Calculated properties

1. CuAl₂O₄ spinel: HSE06 calculated least direct gap 2.93 eV
2. C₁₆H₂₁NOTi in P-1: HSE06 calculated least direct gap 3.55 eV, calculated band gap with spin-orbit coupling 3.54 eV
3. Bi₂AlS₄Cl in C2/m: HSE06 calculated least direct gap 2.55 eV, calculated band gap with spin-orbit coupling 2.14 eV, calculated least direct gap with spin-orbit coupling 2.25 eV
4. ordered Rb₀.₅Li₀.₅PbBr₃ in R3: HSE06 calculated least direct gap 3.62 eV, calculated band gap with spin-orbit coupling 2.47 eV, calculated least direct gap with spin-orbit coupling 2.52 eV
5. Li2Ag2HgF6 in C2/m: HSE06 calculated least direct gap 2.59 eV, calculated band gap with spin-orbit coupling 2.46 eV, calculated least direct gap with spin-orbit coupling 2.53 eV
6. ordered K₀.₅Li₀.₅LuO₂ in R3m: HSE06 calculated least direct gap 4.93 eV, density 6.81 g/cm³, energy above competing phases 42 meV/atom
7. LuCd₄O(BO₃)₃ in Cm, on the r2SCAN structure: DD-RSH-CAM with spin-orbit coupling calculated least direct gap 5.42 eV
8. MgMn₃Se₄ in Pmn2₁: HSE06 calculated least direct gap 3.18 eV
9. Ag₂PdRuF₈ in P-1: HSE06 calculated least direct gap 2.21 eV
10. Tl₂HAsO₄ in P1: HSE06 calculated least direct gap 4.25 eV, calculated band gap with spin-orbit coupling 3.36 eV, calculated least direct gap with spin-orbit coupling 4.07 eV
11. Hg₃BrF in Imm2: HSE06 calculated least direct gap 1.54 eV, calculated band gap with spin-orbit coupling 1.47 eV, calculated least direct gap with spin-orbit coupling 1.56 eV
12. NaTl₂PuCl₆ in P2₁/c: r²SCAN+U calculated least direct gap 2.05 eV, calculated band gap with spin-orbit coupling 1.80 eV
13. CsMgMnBr₅ in C2/c: HSE06 calculated least direct gap 4.80 eV
14. CeAsO3 in P21/c: HSE06 calculated least direct gap 3.84 eV
15. KPF₆ in R-3: HSE06 calculated least direct gap 10.07 eV, calculated band gap with spin-orbit coupling 10.07 eV
16. Mg₃Sc₂Si₃O₁₂ in Ia-3d: HSE06 calculated least direct gap 6.48 eV
17. LiTlAgCl₃ in P2₁/m: HSE06 calculated least direct gap 4.19 eV, calculated band gap with spin-orbit coupling 3.97 eV, calculated least direct gap with spin-orbit coupling 4.11 eV
18. SrGa₂GeN₄ in P3₁: r2SCAN calculated least direct gap 1.83 eV
19. MgMnUO₆ in P4₂nm: HSE06 calculated least direct gap 2.97 eV, calculated band gap with spin-orbit coupling 2.69 eV
20. β-GaS in P63/mmc: r²SCANh calculated least direct gap 2.96 eV; vs experiment: smallest direct gap = 2.92 eV (modulated reflectance at room temperature)
21. Rb2VTeSe2 in C2/m: HSE06 calculated least direct gap 1.97 eV, calculated band gap with spin-orbit coupling 1.89 eV
22. TlBaFe₂Br₈ in P1: r²SCAN+U+rVV10 calculated least direct gap 1.00 eV, calculated band gap with spin-orbit coupling 1.00 eV
23. TlBiCr₂O₈ in P-3: HSE06 calculated least direct gap 3.26 eV, calculated band gap with spin-orbit coupling 2.89 eV, calculated least direct gap with spin-orbit coupling 3.10 eV
24. PbBrF in Pnma: revTPSS calculated least direct gap 3.71 eV
25. VOF₂ in P2₁/c: HSE06 calculated least direct gap 3.69 eV
26. Cs₂CuAuF₈ in Immm: HSE06 calculated least direct gap 3.51 eV, calculated band gap with spin-orbit coupling 3.22 eV, calculated least direct gap with spin-orbit coupling 3.23 eV
27. CsKSrSi₄ in P2₁3: HSE06 calculated least direct gap 2.31 eV, calculated band gap with spin-orbit coupling 2.31 eV
28. ordered Cs₀.₅K₀.₅ClO₄ in R-3m: HSE06 calculated least direct gap 7.89 eV, calculated band gap with spin-orbit coupling 7.87 eV
29. In2Si2O5 in Pbcn: HSE06 calculated least direct gap 0.84 eV, density 3.84 g/cm³, energy above competing phases 59 meV/atom
30. Cr(SeO₃)₂ in P2₁/c: HSE06 calculated least direct gap 2.02 eV
31. Cs2MgCdBi2 in P-4m2: HSE06 calculated least direct gap 0.53 eV, calculated band gap with spin-orbit coupling 0.00 eV
32. Sr₄CuO₅ in P4₂/mmc: r2SCAN calculated least direct gap 1.29 eV